Formula	Symmetry	Method	Vibrational entropy S_vib at T = 50 K [J/(mol K)]	Vibrational entropy S_vib at T = 100 K [J/(mol K)]	Vibrational entropy S_vib at T = 200 K [J/(mol K)]	Vibrational entropy S_vib at T = 298 K [J/(mol K)]	Vibrational entropy S_vib at T = 600 K [J/(mol K)]	Vibrational entropy S_vib at T = 1000 K [J/(mol K)]	measured
RbGa3	I-4m2	DFT (r2SCAN)	26.0	68.8	128.0	166.0	234.4	284.8	-
Ba2Fe2OSe2F2	I4/mmm	DFT (r2SCAN)	32.4	104.4	223.2	304.2	455.4	568.8	-
RbMgScBr6	P-31c	r2SCAN+rVV10	87.3	185.4	317.7	402.3	556.2	669.6	-
CaSO4·2H2O	C2/c	r2SCAN+rVV10	13	48	120	181	320	443	standard entropy 46.4 cal/(mol K) for CaSO4(H2O)2 (gypsum, 298 K)
MgZn2Se3	Cc	DFT (r2SCAN)	27.0	75.6	154.8	209.4	310.2	386.4	-
LaCu3S3	P-31m	DFT (r2SCAN)	30.1	88.9	181.3	244.3	362.6	450.8	-
scandium oxysulfide (Sc2O2S)	P63/mmc	DFT (r2SCAN)	2.0	15.0	54.5	90.5	167.5	228.5	standard entropy 90.8 J/(mol K) (hexagonal, 298 K)
niobium monosulfide (NbS)	P-6m2	DFT (r2SCAN)	2.0	11.2	32.0	48.6	81.0	106.0	-
Sc3Te2S2	C2/m	DFT (r2SCAN)	21.0	72.1	161.7	224.7	342.3	430.5	-
half-Heusler HfCoAs	-	DFT (r2SCAN)	5.7	24.9	62.4	89.1	139.2	177.0	-
Co2VGa	Fm-3m	DFT (r2SCAN)	4.0	24.4	70.8	105.6	172.0	222.0	-
TaNbO2N2	C2/m	DFT (r2SCAN)	7.2	27.6	73.8	114.0	201.6	274.2	-
Zr2RuPtBi2	I-42d	DFT (r2SCAN)	25.2	81.0	166.2	222.6	324.6	400.8	-
C10H10Cl4MnN2	C2/c	r2SCAN+rVV10	43	122	254	356	610	861	-
C8H12S2	Cmce	r2SCAN+rVV10	29	73	147	211	389	579	-
potassium tetrathiomolybdate (K2MoS4)	Pnma	r2SCAN+rVV10	42.7	105.7	195.3	256.2	371.7	459.9	-
BeZnSn2As4	I-4	DFT (r2SCAN)	31.2	90.4	189.6	259.2	391.2	492.0	-
potassium hexafluoroarsenate (KAsF6)	R-3	DFT (r2SCAN)	30.4	76.0	149.6	207.2	328.8	426.4	-
tin(II) oxysulfate (Sn2O(SO4))	P-421c	DFT (r2SCAN)	27.2	71.2	140.8	194.4	308.0	402.4	-
K2CoF4	C2/m	r2SCAN+U	17.5	65.1	149.1	209.3	325.5	413.0	-
barium tritelluride (BaTe3)	P-421m	r2SCAN+rVV10	44.0	97.2	161.2	200.0	269.2	320.0	-
zinc silicate (Zn2SiO4)	I-42m	DFT (r2SCAN)	9.1	33.6	84.0	127.4	226.1	309.4	Zn2SiO4 (R-3): standard entropy 131.4 J/(mol K) (298.15 K, evaluated compilation)
C10H14CdN4O4	P-1	r2SCAN+rVV10	50	139	280	396	686	983	-
C8H8N2Na2O14U	P-1	r2SCAN+U	49	158	368	539	934	1292	-